Computed values

- InIrO<sub>4</sub> (P2<sub>1</sub>/c): r2SCAN states at Fermi level with spin-orbit coupling 0.16 per eV per atom
- K5Y2Si4O13F (P21/m): r2SCAN mean electron effective mass 0.55 electron masses
- CsAgMgTe<sub>2</sub> (I-4m2), +3% [100] uniaxial strain: PBEsol volume 33 Å³ per atom
- rhombohedral Ca3SiO5 (R3m): r2SCAN formation energy -3.3 eV per atom [expt.: formation enthalpy -2929 kJ/mol, or -3.3732 eV/atom (hatrurite, 298 K)]
- CuInGa<sub>4</sub>Te<sub>8</sub> (P-42m), temperature: 300 K: r2SCAN+rVV10 frequency below which heat is carried in 100 nm grains (50%) 39 cm-1, frequency below which heat is carried in 100 nm grains (90%) 71 cm-1
- SrTeO<sub>3</sub> (R-3): r2SCAN+rVV10 hole mass (in the ab plane) 2.2 m_e, hole mass (along c) 0.82 m_e
- Sc3MnSi3 (C2/m): r2SCAN shear modulus 74.3 GPa, Young's modulus 179 GPa, Poisson ratio 0.21, density 3.73 g/cm³, hydrostatic bulk modulus 102 GPa, universal anisotropy index 0.15
- SrBePaN<sub>3</sub> (P2<sub>1</sub>/m): r2SCAN mean electron effective mass 2.40 electron masses
- Ag<sub>4</sub>Cd<sub>4</sub>Ga<sub>3</sub>AlTe<sub>6</sub>Se<sub>6</sub> (P2): r2SCAN formation energy -0.5 eV per atom
- LaAu2Ag2 (I4/mmm): PBEsol density of states within about 0.2 eV of the Fermi level 0.411 states/eV per atom, shear modulus (Hill average) 26.23 GPa, Young's modulus (Hill average) 72.33 GPa, elastic constant C11 113.9 GPa, elastic constant C12 96.57 GPa, elastic constant C13 81.54 GPa
- CaV<sub>4</sub>O<sub>10</sub> (Pmm2): r2SCAN+U net magnetic moment 0.0 μB per atom
- Ag4Cl3Br (I-42m): r2SCAN+D3(BJ)-ATM mean electronic relative permittivity 3.678, long-wavelength refractive index (mean over directions) 1.918
- Fe<sub>4</sub>Ti<sub>3</sub>Si (Im-3m): MACE-MPA-0 (machine-learned potential) formation energy -0.5 eV per atom
- hexagonal LiZnSb (P6<sub>3</sub>mc): r2SCANh calculated smallest direct gap 1.236 eV
- CaAl<sub>2</sub>S<sub>4</sub> (I422), +0.8% [100] uniaxial strain: evGW0@r2SCAN calculated smallest direct gap 5.595 eV [expt.: CaAl2S4 (Fddd): optical gap 4.83 eV (at 13 K, by optical absorption, on a single crystal)]
- BaMo<sub>4</sub>O<sub>8</sub>(PO<sub>4</sub>)<sub>2</sub> (I-42m), K<sub>Ba</sub> defect: r2SCAN with HSE06 band edges (remark: further charges may be stable) unpaired electrons (charge 0) 1, unpaired electrons (charge -1) 0.00
- Nb<sub>7</sub>Co<sub>6</sub> (R-3m): r2SCAN largest spin moment within a sphere 1.16 μB, best other order less best altermagnet -12 meV per magnetic atom
- Mg<sub>3</sub>V<sub>2</sub>S<sub>8</sub> (R-3m): HSE06 calculated band gap 1.4 eV
- Mg3Ag4Ga (R-3m): r2SCAN wavelength (dip in reflectance) 690 nm, reflectance (dip in reflectance) 59 %
- Nb<sub>4</sub>GaSiN<sub>2</sub> (P-6m2): PET-OMat-S (machine-learned potential) volume 14 Å³ per atom
- La20Mn8AgC12Sb7 (Fm-3m): PBEsol (remark: the magnetic order is undecided) largest atomic moment 0.41 μB, magnetisation 0.04 T, size of the spin polarisation at Fermi level 1 %, lead of parallel spins over the best other order 2 meV per magnetic atom
- Ba<sub>2</sub>InSbAs (P2<sub>1</sub>/m): r2SCAN+rVV10 electrons per atom (filled shells, Ba 5p) 6.0, band centre from the Fermi level (filled shells, Ba 5p) -13.65 eV, electrons per atom (filled shells, In 5s) 1.3, band centre from the Fermi level (filled shells, In 5s) -5.41 eV, electrons per atom (filled shells, In 5p) 2.0, electrons per atom (filled shells, Sb 5s) 1.7
- Nb<sub>2</sub>Rh<sub>3</sub>In (P4/mmm): r2SCAN elastic constant (C11) 315 GPa, elastic constant (C12) 143 GPa, elastic constant (C13) 165 GPa, elastic constant (C33) 307 GPa, elastic constant (C44) 100 GPa, elastic constant (C66) 52.8 GPa
- Cu2HgGeTe3S (Cm), (110) surface: r2SCAN surface energy 0.3 J/m²
- Cs<sub>2</sub>BaSrSb<sub>2</sub> (Pmma), (2+2) SL: HSE06 mean distance from Ba to its 4 nearest neighbours 3.472 Å
- GaSb<sub>3</sub>(PO<sub>4</sub>)<sub>6</sub> (R3): r2SCAN electron Frohlich coupling 2.46, electron polaron binding 190 meV, electron polaron mass 1.2 m_e, hole Frohlich coupling 8.38, mean longitudinal polar phonon 75 meV
- Mg3CdTe4 (P-43m), at 4 GPa: HSE06 calculated band gap 3.0 eV [expt.: Mg3CdTe4 (alloy, F-43m): band gap 2.8 eV (film)]
- pyrite-type PbO<sub>2</sub> (Pa-3): r2SCAN lattice constant a 5.367 Å, density 10.28 g/cm³, mean distance to the nearest neighbour 2.191 Å, shortest distance from O to its first shell of neighbours 2.191 Å, longest distance from O to its first shell of neighbours 2.191 Å [expt.: PbO2 (P42/mnm): density 9.37 g/cm³ (298 K)]
- C<sub>4</sub>H<sub>8</sub>F<sub>2</sub>O<sub>6</sub>Pb<sub>2</sub>S<sub>2</sub> (C2/c): r2SCAN+rVV10 hydrostatic bulk modulus 34.4 GPa
- W3Se2S4 (P3m1): r2SCAN+rVV10 shifted to the HSE06 gap calculated onset above band gap 0.68 eV, onset of direct absorption at 10 per μm 2.35 eV, direct absorption at 589 nm 4.4 per μm, efficiency of an ideal solar cell 0.5 μm thick by direct absorption 13.9 %
- La4IrAg3 (P4/mmm): r2SCAN mean interband ε2 from 800 to 2500 nm 31
- VCoRuSi (F-43m): HSE06 calculated band gap 0.5 eV